{"compound": "ZnAsP", "space_group": "Cm", "method": "DFT-r2SCAN", "enthalpy of formation [eV atom⁻¹]": 0.22}
{"compound": "Ag3NpS4", "space_group": "P2/c", "system": "237Np Mössbauer spectrum", "method": "DFT-r2SCAN", "Np Mössbauer isomer shift with respect to NpAl2 [mm/s]": -3}
{"compound": "monoclinic NiWO4", "system": "+1% biaxial strain in the (001) plane", "method": "PBEsol+DMFT", "remark": "not the ground state", "largest long-lived d-shell local moment in the paramagnetic state [Bohr magnetons]": 1.859, "highest instantaneous on-site magnetic moment of the d electrons [Bohr magnetons]": 1.901}
{"compound": "In2Te2S", "space_group": "C2/m", "method": "DFT-r2SCAN", "band gap Eg neglecting spin-orbit coupling (r2SCAN) [eV]": 1.52}
{"compound": "barium lutetium uranium oxide Ba2LuUO6", "space_group": "I4/m", "method": "r²SCAN+U", "electron eff. mass (ab plane) [m_e]": 4.4, "electron effective mass along c [m_e]": 3.4}
{"compound": "D03 Fe3Si", "method": "HSE06+D3", "remark": "in the listed cell's axes, as a mean over any domains of the calculated R-3m structure", "elastic tensor component C11 [GPa]": 195, "elastic tensor component C12 [GPa]": 114, "elastic tensor component C13 [GPa]": 114, "elastic tensor component C33 [GPa]": 195, "elastic tensor component C44 [GPa]": 155, "elastic tensor component C66 [GPa]": 155, "observed": "C11 = 232 GPa (single crystal, 293 K, ultrasonic), C12 = 156 GPa (single crystal, 293 K, ultrasonic), C44 = 135 GPa (single crystal, 293 K, ultrasonic)"}
{"compound": "Mg5Te4Se", "space_group": "P3m1", "method": "r²SCAN+rVV10", "me* (DOS) [m_e]": 0.37, "effective density of states in the conduction band at 300 K [cm⁻³]": 5.6e+18, "ΔE to next CB [eV]": 0.51, "hole eff. mass [m_e]": 1.5, "valence band DOS mass [m_e]": 1.8, "NV (300 K) [cm⁻³]": 6.2e+19}
{"compound": "intermetallic Hf4LiCu", "space_group": "Cmmm", "method": "DFT-r2SCAN", "lowest optical phonon frequency at Γ (imaginary shown as negative) [cm-1]": 108.4}
{"compound": "Au(111) (Fm-3m) covered by TaNi2(110) (I4/mmm), fit 2", "method": "r²SCAN+rVV10", "interface separation energy [J m⁻²]": 3.33, "shortest nearest-neighbor distance across the interface [Å]": 2.61, "contact potential difference Φ(TaNi2) − Φ(Au) [eV]": -0.266}
{"compound": "Sr2PtSbO6", "space_group": "C2/m", "system": "at 300 K", "method": "DFT-r2SCAN", "50% quantile of the κL-weighted phonon frequency distribution [cm-1]": 55, "90% quantile of the κL-weighted phonon frequency distribution [cm-1]": 177}
{"compound": "a-(HfO2)0.872(MgO)0.103(La2O3)0.026", "method": "r²SCAN+rVV10", "remark": "a learned potential made the glass", "high-frequency dielectric constant ε∞": 4.29, "zero-frequency dielectric constant": 20.8}
{"compound": "calcium zinc phosphide CaZn2P2", "space_group": "P-3m1", "method": "r²SCAN+D3", "V/N [Å^3/atom]": 18.6, "observed": "volume = 19.31 Å³/atom (diffraction)"}
{"compound": "KZn4P2As", "space_group": "P4/mmm", "method": "DFT-PBEsol", "lowest optical phonon frequency at Γ (imaginary shown as negative) [cm-1]": -34.85}
{"compound": "intermetallic FePd4Ag", "space_group": "Pmmm", "method": "DFT-r2SCAN", "shear modulus μ [GPa]": 42.2, "E-modulus [GPa]": 117, "lateral contraction ratio ν": 0.38, "theoretical density [g cm⁻³]": 10.9, "hydrostatic bulk modulus [GPa]": 163, "A^U": 2.5}
{"compound": "scandium silicide Sc3Si5", "space_group": "P-62m", "method": "DFT-r2SCAN", "spectral width of the hyperbolic region [eV]": 0.00, "chroma √(a*² + b*²)": 5, "L* value": 79, "a* (CIE 1976 L*a*b*)": 1, "CIE 1976 colour parameter b*": -5, "smallest eigenvalue of the plasma frequency tensor [eV]": 3.25}
{"compound": "ErBi2O4I", "space_group": "P4/mmm", "method": "DFT-HSE06", "remark": "4f levels left out", "calculated E_gap [eV]": 2.20}
{"compound": "CuInTeS", "space_group": "I212121", "method": "r²SCAN + SOC", "remark": "The undoped crystal's own electrons and holes change the coefficient by 10 μV/K or more up to 10¹⁸ per cm³ at 300 K, up to 10¹⁹ at 600 K and up to 10²⁰ at 900 K, and the second set's often at heavier doping and lower temperature too. Those values, of which some even have their sign reversed, hang on the gap, and on giving electrons and holes the same relaxation time. r2SCAN usually makes a gap too narrow. HSE06 gives these bands a gap of 0.71 eV", "undoped conductivity σ along lattice vector a divided by scattering time τ at 300 K [×10¹⁸ per Ω m s]": 0.045, "undoped conductivity σ along lattice vector a divided by scattering time τ at 600 K [×10¹⁸ per Ω m s]": 0.50, "undoped conductivity σ along lattice vector a divided by scattering time τ at 900 K [×10¹⁸ per Ω m s]": 1.4, "intrinsic σ/τ along b at 300 K [×10¹⁸ per Ω m s]": 0.041, "intrinsic σ/τ along b at 600 K [×10¹⁸ per Ω m s]": 0.49, "intrinsic σ/τ along b at 900 K [×10¹⁸ per Ω m s]": 1.5}
{"compound": "Sn3Ge2SiN8", "space_group": "R3m", "method": "DFT-r2SCAN", "unit cell dimension a [Å]": 6.060, "c-axis length [Å]": 14.82}
{"compound": "Pr3SbTe2", "space_group": "Immm", "system": "wavelength: 633, thickness: 10", "method": "DFT-PBEsol", "CIE 1976 colour parameter b*": -5, "chroma √(a*² + b*²)": 6, "α_sol (flat surface) [%]": 56, "luminous transmittance in daylight (10 nm film) [%]": 47, "spectral width of the hyperbolic region [eV]": 0.00, "polarised reflectance contrast ΔR at 633 nm [points]": 1}
{"compound": "potassium silver arsenide K3Ag3As2", "space_group": "R-3m", "system": "conduction-band electrons", "method": "HSE06 + SOC", "thermopower at 600 K for a doping level of 1e+18 cm⁻³ [μV K⁻¹]": -505, "thermopower at 600 K for a doping level of 1e+19 cm⁻³ [μV K⁻¹]": -313, "thermopower at 600 K for a doping level of 1e+20 cm⁻³ [μV K⁻¹]": -161, "thermopower at 600 K for a doping level of 1e+21 cm⁻³ [μV K⁻¹]": -70}
{"compound": "TiAs", "space_group": "P63/mmc", "method": "r²SCAN+rVV10", "bulk elastic modulus [GPa]": 131}
{"compound": "intermetallic La6MgAg5", "space_group": "Immm", "method": "DFT-r2SCAN", "zz component of the Mg electric-field-gradient tensor in its principal axis system [×10²¹ V/m²]": -0.32, "Mg-site field-gradient asymmetry parameter": 0.25, "magnitude of e²qQ/h at the Mg site [MHz]": 1.56, "highest zero-field quadrupole resonance frequency of the Mg nuclei [MHz]": 0.461}
{"compound": "(1 1 0) intermetallic Sc2HfIn3 surface", "space_group": "P4/mmm", "system": "4.5 Å film", "method": "DFT-PBEsol", "DOS near EF (about ±0.2 eV) [states/eV per atom]": 1.384}
{"compound": "CaSn(PO4)2", "space_group": "C2/m", "method": "DFT-r2SCAN", "formation energy relative to the convex hull [meV atom⁻¹]": 2, "E_coh [eV atom⁻¹]": 5.45, "theoretical density [g cm⁻³]": 3.83, "formation energy E_f calculated with spin–orbit coupling (SOC) [eV atom⁻¹]": -2.549}
{"compound": "TiTaMo6", "space_group": "P4/mmm", "method": "PET-MAD-S 1.6 (machine-learned potential)", "V/N [Å^3/atom]": 15.9}
{"compound": "Fm-3m MgO(100) on Pbcn Rh2S3(100)", "method": "r²SCAN+rVV10", "interface separation energy [J m⁻²]": 0.642, "shortest nearest-neighbor distance across the interface [Å]": 2.60, "potential step due to the interface dipole [eV]": -1.17}
{"compound": "Ca2NAt", "space_group": "P63/mmc", "method": "DFT-r2SCAN", "splitting of the top two valence bands [eV]": 0.00}
{"compound": "strontium oxide Sr5O4", "space_group": "I4/m", "method": "DFT-r2SCAN", "zz component of the O electric-field-gradient tensor in its principal axis system [×10²¹ V/m²]": -0.70, "O-site field-gradient asymmetry parameter": 0.66, "magnitude of e²qQ/h at the O site [MHz]": 0.435, "highest zero-field quadrupole resonance frequency of the O nuclei [MHz]": 0.122}
{"compound": "intermetallic Ce2Ru2Sn", "space_group": "Cmmm", "method": "DFT-r2SCAN", "optical dielectric constant (real part, 633 nm)": 1.4, "imaginary part of the relative permittivity at 633 nm": 33}
{"compound": "intermetallic ZrVMo", "space_group": "P3m1", "system": "on the lattice of ZrNbMo", "method": "DFT-PBEsol", "in-plane ρλ product [10⁻¹⁶ Ω m²]": 10.19, "c-axis resistivity–mean free path product [10⁻¹⁶ Ω m²]": 6.276}
{"compound": "NaPF6", "space_group": "Fm-3m", "system": "conduction-band electrons", "method": "r²SCAN + SOC", "max. power factor/τ (T = 300 K) [×10¹⁰ W/(m K² s)]": 3.4, "max. power factor/τ (T = 600 K) [×10¹⁰ W/(m K² s)]": 9.5, "max. power factor/τ (T = 900 K) [×10¹⁰ W/(m K² s)]": 17}
{"compound": "intermetallic NiAgSn6", "space_group": "R-3", "method": "DFT-r2SCAN", "enthalpy of formation [eV atom⁻¹]": 0.10}